{"compound": "orthorhombic Ag3P2O7", "space_group": "Imma", "method": "r2SCAN", "constant-volume heat capacity (Cv, 50 K) [J/(mol K)]": 68, "constant-volume heat capacity (Cv, 100 K) [J/(mol K)]": 118, "constant-volume heat capacity (Cv, 200 K) [J/(mol K)]": 176, "constant-volume heat capacity (Cv, 298 K) [J/(mol K)]": 214, "constant-volume heat capacity (Cv, 600 K) [J/(mol K)]": 266, "constant-volume heat capacity (Cv, 1000 K) [J/(mol K)]": 286}
{"compound": "tetragonal AgGa3As2Se2", "space_group": "P-4m2", "method": "r2SCAN", "constant-volume heat capacity (Cv, 50 K) [J/(mol K)]": 68.0, "constant-volume heat capacity (Cv, 100 K) [J/(mol K)]": 129.6, "constant-volume heat capacity (Cv, 200 K) [J/(mol K)]": 176.0, "constant-volume heat capacity (Cv, 298 K) [J/(mol K)]": 188.0, "constant-volume heat capacity (Cv, 600 K) [J/(mol K)]": 196.8, "constant-volume heat capacity (Cv, 1000 K) [J/(mol K)]": 198.4}
{"compound": "monoclinic ordered Ba0.2Ca0.8Se", "space_group": "C2/m", "method": "r2SCAN+rVV10", "constant-volume heat capacity (Cv, 50 K) [J/(mol K)]": 17.4, "constant-volume heat capacity (Cv, 100 K) [J/(mol K)]": 35.6, "constant-volume heat capacity (Cv, 200 K) [J/(mol K)]": 45.6, "constant-volume heat capacity (Cv, 298 K) [J/(mol K)]": 47.8, "constant-volume heat capacity (Cv, 600 K) [J/(mol K)]": 49.4, "constant-volume heat capacity (Cv, 1000 K) [J/(mol K)]": 49.6}
{"compound": "orthorhombic FeSb2", "space_group": "Pnnm", "method": "r2SCAN", "constant-volume heat capacity (Cv, 50 K) [J/(mol K)]": 23.4, "constant-volume heat capacity (Cv, 100 K) [J/(mol K)]": 49.8, "constant-volume heat capacity (Cv, 200 K) [J/(mol K)]": 66.6, "constant-volume heat capacity (Cv, 298 K) [J/(mol K)]": 70.8, "constant-volume heat capacity (Cv, 600 K) [J/(mol K)]": 73.8, "constant-volume heat capacity (Cv, 1000 K) [J/(mol K)]": 74.4}
{"compound": "tetragonal HgAl2Te4", "space_group": "I-4", "method": "r2SCAN+rVV10", "constant-volume heat capacity (Cv, 50 K) [J/(mol K)]": 79.1, "constant-volume heat capacity (Cv, 100 K) [J/(mol K)]": 121.1, "constant-volume heat capacity (Cv, 200 K) [J/(mol K)]": 154.0, "constant-volume heat capacity (Cv, 298 K) [J/(mol K)]": 164.5, "constant-volume heat capacity (Cv, 600 K) [J/(mol K)]": 172.2, "constant-volume heat capacity (Cv, 1000 K) [J/(mol K)]": 173.6}
{"compound": "SnBrCl", "space_group": "Pnma", "method": "r2SCAN+rVV10", "constant-volume heat capacity (Cv, 50 K) [J/(mol K)]": 39.3, "constant-volume heat capacity (Cv, 100 K) [J/(mol K)]": 60.3, "constant-volume heat capacity (Cv, 200 K) [J/(mol K)]": 70.5, "constant-volume heat capacity (Cv, 298 K) [J/(mol K)]": 72.9, "constant-volume heat capacity (Cv, 600 K) [J/(mol K)]": 74.4, "constant-volume heat capacity (Cv, 1000 K) [J/(mol K)]": 74.7}
{"compound": "pyrochlore La2Hf2O7", "space_group": "Fd-3m", "method": "r2SCAN", "constant-volume heat capacity (Cv, 50 K) [J/(mol K)]": 45, "constant-volume heat capacity (Cv, 100 K) [J/(mol K)]": 106, "constant-volume heat capacity (Cv, 200 K) [J/(mol K)]": 185, "constant-volume heat capacity (Cv, 298 K) [J/(mol K)]": 222, "constant-volume heat capacity (Cv, 600 K) [J/(mol K)]": 258, "constant-volume heat capacity (Cv, 1000 K) [J/(mol K)]": 268, "expt.": "heat capacity = 229.4 J/(mol K) (298.15 K, adiabatic calorimetry)"}
{"compound": "monoclinic AgCrP2S6", "space_group": "P2/c", "method": "r2SCAN+rVV10", "constant-volume heat capacity (Cv, 50 K) [J/(mol K)]": 53, "constant-volume heat capacity (Cv, 100 K) [J/(mol K)]": 114, "constant-volume heat capacity (Cv, 200 K) [J/(mol K)]": 183, "constant-volume heat capacity (Cv, 298 K) [J/(mol K)]": 212, "constant-volume heat capacity (Cv, 600 K) [J/(mol K)]": 238, "constant-volume heat capacity (Cv, 1000 K) [J/(mol K)]": 245}
{"compound": "monoclinic DyTaO4", "space_group": "C2/c", "method": "r2SCAN", "constant-volume heat capacity (Cv, 50 K) [J/(mol K)]": 19.8, "constant-volume heat capacity (Cv, 100 K) [J/(mol K)]": 49.8, "constant-volume heat capacity (Cv, 200 K) [J/(mol K)]": 90.6, "constant-volume heat capacity (Cv, 298 K) [J/(mol K)]": 113.4, "constant-volume heat capacity (Cv, 600 K) [J/(mol K)]": 138.0, "constant-volume heat capacity (Cv, 1000 K) [J/(mol K)]": 145.2}
{"compound": "CeRu4As12", "space_group": "Im-3", "method": "r2SCAN", "constant-volume heat capacity (Cv, 50 K) [J/(mol K)]": 87, "constant-volume heat capacity (Cv, 100 K) [J/(mol K)]": 240, "constant-volume heat capacity (Cv, 200 K) [J/(mol K)]": 360, "constant-volume heat capacity (Cv, 298 K) [J/(mol K)]": 393, "constant-volume heat capacity (Cv, 600 K) [J/(mol K)]": 416, "constant-volume heat capacity (Cv, 1000 K) [J/(mol K)]": 422}
{"compound": "tetragonal Cs7Cd3Br13", "space_group": "I4/mcm", "method": "r2SCAN+rVV10", "constant-volume heat capacity (Cv, 50 K) [J/(mol K)]": 396, "constant-volume heat capacity (Cv, 100 K) [J/(mol K)]": 506, "constant-volume heat capacity (Cv, 200 K) [J/(mol K)]": 554, "constant-volume heat capacity (Cv, 298 K) [J/(mol K)]": 566, "constant-volume heat capacity (Cv, 600 K) [J/(mol K)]": 570, "constant-volume heat capacity (Cv, 1000 K) [J/(mol K)]": 573}
{"compound": "tetragonal ZnMnTe2", "space_group": "P-4m2", "method": "r2SCAN+rVV10", "constant-volume heat capacity (Cv, 50 K) [J/(mol K)]": 42.4, "constant-volume heat capacity (Cv, 100 K) [J/(mol K)]": 73.6, "constant-volume heat capacity (Cv, 200 K) [J/(mol K)]": 91.6, "constant-volume heat capacity (Cv, 298 K) [J/(mol K)]": 96.0, "constant-volume heat capacity (Cv, 600 K) [J/(mol K)]": 98.8, "constant-volume heat capacity (Cv, 1000 K) [J/(mol K)]": 99.6}
{"compound": "rhombohedral Mg2FeNbO6", "space_group": "R3", "method": "r2SCAN+U", "constant-volume heat capacity (Cv, 50 K) [J/(mol K)]": 13, "constant-volume heat capacity (Cv, 100 K) [J/(mol K)]": 59, "constant-volume heat capacity (Cv, 200 K) [J/(mol K)]": 143, "constant-volume heat capacity (Cv, 298 K) [J/(mol K)]": 187, "constant-volume heat capacity (Cv, 600 K) [J/(mol K)]": 230, "constant-volume heat capacity (Cv, 1000 K) [J/(mol K)]": 242}
{"compound": "triclinic Sn2P2O7", "method": "r2SCAN", "constant-volume heat capacity (Cv, 50 K) [J/(mol K)]": 52, "constant-volume heat capacity (Cv, 100 K) [J/(mol K)]": 96, "constant-volume heat capacity (Cv, 200 K) [J/(mol K)]": 152, "constant-volume heat capacity (Cv, 298 K) [J/(mol K)]": 187, "constant-volume heat capacity (Cv, 600 K) [J/(mol K)]": 240, "constant-volume heat capacity (Cv, 1000 K) [J/(mol K)]": 260}
{"compound": "BaCa5Te6", "space_group": "C2/m", "method": "r2SCAN+rVV10", "constant-volume heat capacity (Cv, 50 K) [J/(mol K)]": 138, "constant-volume heat capacity (Cv, 100 K) [J/(mol K)]": 234, "constant-volume heat capacity (Cv, 200 K) [J/(mol K)]": 280, "constant-volume heat capacity (Cv, 298 K) [J/(mol K)]": 290, "constant-volume heat capacity (Cv, 600 K) [J/(mol K)]": 298, "constant-volume heat capacity (Cv, 1000 K) [J/(mol K)]": 299}
{"compound": "Mo2Co21B6", "space_group": "Fm-3m", "method": "r2SCAN", "constant-volume heat capacity (Cv, 50 K) [J/(mol K)]": 70, "constant-volume heat capacity (Cv, 100 K) [J/(mol K)]": 276, "constant-volume heat capacity (Cv, 200 K) [J/(mol K)]": 510, "constant-volume heat capacity (Cv, 298 K) [J/(mol K)]": 606, "constant-volume heat capacity (Cv, 600 K) [J/(mol K)]": 690, "constant-volume heat capacity (Cv, 1000 K) [J/(mol K)]": 710}